crystal & symmetry & system & theory & remark & result & lab value \\
\hline
a-Sc$_{0.38}$Ta$_{0.34}$Zr$_{0.28}$O$_{1.98}$ & - & - & r2SCAN+rVV10 & a learned potential made the glass & density ρ 6.142 g/cm3; elastic modulus 124.467 GPa; average cation coordination number 6.135; average bond length d$_{avg}$ 2.078 Å; energy of formation ΔE$_{f}$ -3.475 eV per atom & - \\
Cr2 Cu1 Mn1 O6 & R3, no. 146 & - & r2SCAN+U & - & logarithmic volume derivative of the magnetic moment 0.46 & - \\
Cl2 Ra1 & Fm$\bar{3}$m, no. 225 & - & r2SCAN+rVV10 & - & incompressibility 32 GPa & - \\
Ir1 La1 P1 Si1 & P4/nmm, no. 129 & - & r2SCAN & - & electrical resistivity at 300 K 42.7 micro-ohm cm & - \\
Mg3 S5 Se1 Zn3 & Cm, no. 8 & - & r2SCAN & - & hole conductivity effective mass (directional harmonic mean) 0.538 m_0 & - \\
Ca1 Ge1 O5 Si1 & C2/c, no. 15 & - & r2SCAN & - & hole effective mass m$_{h}$* at 16° from [100] 1.4 m_0; valence-band hole effective mass at an angle of 16° to the reciprocal axis c* 5.7 m_0; hole effective mass along b 21 m_0 & - \\
Bi2 Hf3 Ni4 Sb2 & I$\bar{4}$2m, no. 121 & calculated at 600 K & r2SCAN & - & κ$_{L}$ along a 3.8 W m⁻¹ K⁻¹; lattice thermal conductivity along the b axis 3.8 W m⁻¹ K⁻¹; phonon thermal conductivity parallel to c 3.8 W m⁻¹ K⁻¹ & - \\
Au1 Ga1 Li1 Y1 & F$\bar{4}$3m, no. 216 & - & PET-OMat-S (machine-learned potential) & - & atomic volume 19.9 Å³ per atom & - \\
Er2 N7 P3 & P$\bar{4}$2$_{1}$m, no. 113 & - & r2SCAN & - & m$_{n}$* parallel to the (001) plane 0.55 m_0; m$_{e}$*[001] 1.2 m_0 & - \\
Fe2 Ni8 Si1 & C2/m, no. 12 & - & r2SCAN+SOC & - & spin-only magnetisation 1.00 T & - \\
Ca3Ga5 & Cmcm & electrons & HSE06+SOC & - & Seebeck coefficient (1e+18 cm⁻³ doping, 900 K) 18 μV K⁻¹; Seebeck coefficient (1e+19 cm⁻³ doping, 900 K) 18 μV K⁻¹; Seebeck coefficient (1e+21 cm⁻³ doping, 900 K) 23 μV K⁻¹ & - \\
As2 Ga5 N3 & Cm, no. 8 & - & LDA & - & DOS within ~0.2 eV of E$_{F}$ 0.045 states/eV per atom & - \\
Cd2Ru(CN)6 & P-31m & - & r2SCAN & - & modulus of rigidity 21.2 GPa; Young's modulus E 57.4 GPa; Poisson's ratio (μ) 0.35; density ρ 3.46 g/cm3; inverse volume compressibility 64.1 GPa; universal elastic anisotropy index 1.2 & - \\
Rh2 Ru4 Ta1 W1 & C2/m, no. 12 & - & r2SCAN & - & Rh-site bond length averaged over the 12 nearest neighbours 2.722 Å & - \\
Ca1 O8 V4 & C2/m, no. 12 & - & r2SCAN+U & - & mean Bader effective charge Q$_{B}$ of Ca 1.66 e; mean Bader effective charge Q$_{B}$ of V 2.05 e; mean Bader effective charge Q$_{B}$ of O -1.23 e & - \\
Ga4 La2 Pd3 Rh1 & P$\bar{4}$m2, no. 115 & - & r2SCAN & - & imaginary dielectric function ε$_{2}$ (interband only) at 3 eV 8.1; imaginary dielectric function ε$_{2}$ (interband only) at 5 eV 6.3 & - \\
Ag3 Ca3 In8 & Immm, no. 71 & - & r2SCAN & - & ΔH$_{f}$ -0.39 eV per atom & - \\
Mg1 Nb1 Ni2 & P4/mmm, no. 123 & - & PBEsol & - & atomic volume 13.7 Å³ per atom & - \\
As2 Se1 Te2 & R$\bar{3}$m, no. 166 & - & r2SCAN+rVV10 & - & energy separation between the two highest valence bands 0.41 eV & - \\
As1 Be1 P1 Si1 & Cc, no. 9 & - & r2SCAN & - & first-order pressure coefficient of the electronic gap -23.4 meV/GPa; computed derivative of the band gap with respect to ln V 2.15 eV; computed direct-gap volume deformation potential a$_{V}$ 2.15 eV; inverse volume compressibility 91.7 GPa & - \\
Ga1 Ge1 Mn1 & P4/nmm, no. 129 & (001) plane strained biaxially by +2%, remaining dimensions unchanged & r2SCAN & - & net spin moment 0.93 μ_B/atom & unstrained Ga1 Ge1 Mn1 (P4/nmm): saturation moment per atom 0.5533 μB (4.2 K, saturation magnetization) \\
Al2 Cu2 Nb1 Ta1 & Amm2, no. 38 & - & r2SCAN & - & incompressibility 178 GPa & - \\
Al2 Ga1 N3 & Imm2, no. 44 & +1.5% uniaxial strain parallel to [001] & PBEsol & - & lowest optical-branch frequency at the BZ center (negative for an imaginary mode) 207.5 1/cm; mean electronic dielectric constant ε$_{∞}$ 5.000; polarization-averaged long-wavelength refractive index 2.236 & Al2 Ga1 N3 (alloy, P63mc): refractive index 2.174 (film, in the basal plane, prism coupling at 632.8 nm) \\
Mn2 O9 V1 & P2$_{1}$, no. 4 & - & r2SCAN+U+rVV10 & - & number of electrons in occupied 3d states per Mn atom 4.7; occupied Mn 3d band centre relative to the VBM -5.14 eV; number of electrons in occupied 3d states per V atom 2.9; occupied V 3d band centre relative to the VBM -3.98 eV; number of electrons in occupied 2p states per O atom 4.6; occupied O 2p band centre relative to the VBM -3.23 eV & - \\
Cl7 Cs1 Ti2 & P2$_{1}$/m, no. 11 & - & r2SCAN+U+rVV10 & - & largest sphere-integrated spin magnetic moment 0.79 Bohr magnetons; energy of the lowest competing magnetic order relative to the lowest altermagnetic order -5.8 meV per magnetic atom & - \\
Cu2 F9 In1 Rb3 & C2/m, no. 12 & - & r2SCAN+U & - & atomic volume 15.1 Å³ per atom & - \\
YInO3 & R-3c & - & r2SCAN shifted to the HSE06 gap & - & refractive index perpendicular to the c axis at 589 nm 2.06; refractive index along the c axis at 589 nm 1.96 & - \\
LaNi3Cu2 & P6/mmm & +1.2% biaxial strain in the (0001) plane & r2SCAN & - & lattice parameter along the a axis 5.110 Å; lattice parameter c 3.895 Å; density ρ 8.336 g/cm3; nearest-neighbor distance averaged over all atoms 2.527 Å; distance from copper to the closest atom in its first coordination shell 2.443 Å; longest Cu–X distance (X = first-shell neighbor) 2.443 Å & - \\
Hf1 Na3 S8 Sm3 & R$\bar{3}$m, no. 166 & - & HSE06 & 4f levels left out & computed bandgap 2.78 eV & - \\
La1 O12 Sr3 V4 & I4/m, no. 87 & - & r2SCAN+U & - & largest sphere-integrated spin magnetic moment 0.94 Bohr magnetons; energy of the lowest competing magnetic order relative to the lowest altermagnetic order -36 meV per magnetic atom & - \\
Pt2 Si1 Tm1 & Pnma, no. 62 & - & r2SCAN & - & plasma frequency along the a axis 2.4 eV; plasma frequency along the b axis 3.3 eV; c-axis plasma frequency 3.3 eV & - \\
stannite CuZn$_{2}$GaSe$_{4}$ & I$\bar{4}$2m, no. 121 & - & r2SCAN & - & percent a-axis strain at 1% volumetric strain 0.34; Δc/c (%) per 1% ΔV/V 0.32 & - \\